Simulation summary

cadmium(II) bromide in No. 225
functional: r²SCAN
energy of formation: -0.87 eV per atom
measured: CdBr2 (C19, R-3m): formation enthalpy -316.2 kJ/mol (298.15 K)

Pd5Ca2Si3 in No. 72
functional: r²SCAN
energy of formation: -0.77 eV per atom

IrV7 in No. 139
functional: SG4
energy of formation: -0.28 eV per atom

In4ZnP4Se in No. 160
functional: r²SCAN+rVV10
energy of formation: -0.43 eV per atom

TiScNO2 in No. 24
functional: MACE-MPA-0+D3(BJ) (machine-learned potential)
energy of formation: -2.76 eV per atom

wurtzite ZnSe in P63mc
functional: r²SCAN+rVV10
energy of formation: -0.82 eV per atom
measured: ZnSe (F-43m): formation enthalpy -163 kJ/mol (298 K)

Au2CdF8 in No. 124
functional: r²SCAN
energy of formation: -1.58 eV per atom

In4AlN5 in P21
functional: r²SCAN
energy of formation: -0.39 eV per atom

Ag2Si in No. 129
functional: r²SCAN
energy of formation: 0.33 eV per atom

In3Te in No. 166
functional: TM
remark: doubtful: it includes the strain energy of another functional's geometry
energy of formation: -0.06 eV per atom

BiCaBaF in No. 129
functional: BEEF-vdW
energy of formation: -2.04 eV per atom

C12H14Cr2N2O7 in No. 4
functional: r²SCAN+rVV10
energy of formation: -0.47 eV per atom

GaInAg2Te4 in No. 82
functional: r²SCAN
energy of formation: -0.36 eV per atom

NiMnYGe2 in No. 119
functional: r²SCAN
remark: doubtful: it includes the strain energy of another functional's geometry
energy of formation: -0.65 eV per atom

MgSO4 in Pnma
functional: r²SCAN+rVV10
energy of formation: -2.17 eV per atom
measured: formation enthalpy -1290 kJ/mol (powder, 298.15 K, HCl solution calorimetry by Ko and Daut)

Th2K2Se5 in No. 64
functional: r²SCAN+rVV10
energy of formation: -1.90 eV per atom

Mg7B in No. 166
functional: r²SCAN
energy of formation: -0.03 eV per atom

WRe3P6Sb2 in Cm
functional: GGA-PBEsol
energy of formation: -0.14 eV per atom

GaYSr in No. 129
functional: GGA-PBEsol
energy of formation: -0.37 eV per atom

ZnAuMg in No. 74
functional: PET-OMat-S (machine-learned potential)
energy of formation: -0.37 eV per atom

orthorhombic osmium diboride
functional: revPBE
energy of formation: -0.21 eV per atom

Ag2Pd7Ca3 in No. 166
functional: r²SCAN
energy of formation: -0.55 eV per atom

Pd3Hf in No. 221
functional: r²SCAN
energy of formation: -0.86 eV per atom
measured: Pd3Hf (P63/mmc): formation enthalpy -354 kJ/mol

ScYSeS in No. 8
functional: HSE
energy of formation: -2.01 eV per atom

Cu2MnF8 in Fmm2
functional: r²SCAN+U
energy of formation: -2.08 eV per atom

ZnGa4Al5 in Pmmm
functional: r²SCAN
energy of formation: 0.09 eV per atom

Hg3Mg3Rb4Te8 in No. 2
functional: r²SCAN+rVV10
energy of formation: -0.88 eV per atom

TiPoO4 in No. 88
functional: r²SCANh
energy of formation: -2.17 eV per atom

SrScIr2Ga2 in P-3m1
functional: vdW-DF2
energy of formation: -0.76 eV per atom

PdCoGe2Si2 in No. 166
functional: r²SCAN-L
remark: doubtful: it includes the strain energy of another functional's geometry
energy of formation: -0.07 eV per atom

ordered TiTe0.5Se0.5 in No. 187
functional: RPA@r²SCAN
energy of formation: -0.96 eV per atom

CoPTe in No. 31
functional: r²SCAN
energy of formation: -0.25 eV per atom